DFT results

Formula  Symmetry  Method  Bulk modulus B_0 [GPa]  experiment
Ba3AlP3 (barium aluminum phosphide)  Cmce, #64  DFT-r2SCAN  43  -
Fe2Sn(PO4)3  R-3c, #167  r2SCAN+U  134  -
Ca-Mg-Rh compound CaMg8Rh4  I4/mmm, #139  DFT-HSE06  77  -
Tl4Ni7(PO4)6  Cm, #8  r2SCAN+U  100  -
KScMo2O8 (potassium scandium molybdate)  P-3m1, #164  DFT-r2SCAN  36  -
AgGaTe2  I-42d  DFT-PBEsol  49  bulk modulus 41.2 GPa (by x-ray diffraction under pressure, on a powder)
Ti-Ni-Cu compound TiNi2Cu  Pmmn, #59  DFT-r2SCAN  194  -
Ti4NbC3N2  R-3m, #166  DFT-r2SCAN  285  -
Be5Se2Te3  I-4m2, #119  GFN1-xTB (tight binding)  86  -
cyanospinel potassium zinc cyanide  -  revPBE+D3  15  -
α-tin monosulfide  Pnma, #62  r2SCAN+rVV10  33  bulk modulus 36.6 GPa (synchrotron powder XRD under pressure)
BaPd5  P6/mmm  DFT-r2SCAN  111  -
YVF6 (yttrium vanadium fluoride)  Fm-3m, #225  r2SCAN+U  93  -
Ca-Rh-In compound Ca2RhIn3  P63/mmc, #194  DFT-r2SCAN  66  -
TaCu63  Fm-3m  DFT-r2SCAN  164  -
Nd2(XeF2)5(AsF6)6  C2/m  r2SCAN+rVV10  17  -
Pd-Cu-Au compound Pd5Cu2Au5  C2/m, #12  DFT-r2SCAN  168  -
KHgAs (potassium mercury arsenide)  P63/mmc, #194  r2SCAN+rVV10  32  -
Cs2CaCdSb2 (cesium calcium cadmium antimonide)  P-4m2, #115  DFT-PBEsol  19  -
Nb3Ge2 (niobium germanide)  P4/mbm, #127  PET-OMat-S (machine-learned potential)  174  -
YRuSi2 (yttrium ruthenium silicide)  P21/m, #11  DFT-r2SCAN  140  -
Nb-Pd compound Nb3Pd  Pm-3n, #223  DFT-PBEsol  202  -
Sr2ZnGeSi2  Pmm2, #25  r2SCAN+rVV10  59  -
Nb-Ru-Zn compound NbRu2Zn  Fm-3m, #225  DFT-PBEsol  243  -
Hf-Ti-Mo-Al compound HfTiMoAl  P4mm, #99  DFT-r2SCAN  139  -
Sc-Nb-Cr compound ScNbCr4  F-43m, #216  DFT-r2SCAN  57  -
La-Cu compound La5Cu6  Cmmm, #65  DFT-r2SCAN  50  -
Ca2PCl  R-3m, #166  DFT (LDA)  44  -
RaBa3O4 (radium barium oxide)  Pm-3m, #221  DFT-r2SCAN  73  -
LaCdPS  R-3m, #166  DFT-PBEsol  66  -
CsCdSbCl6  P312, #149  DFT-PBEsol  14  -
CaPt3B (calcium platinum boride)  P-6m2, #187  DFT-r2SCAN  180  -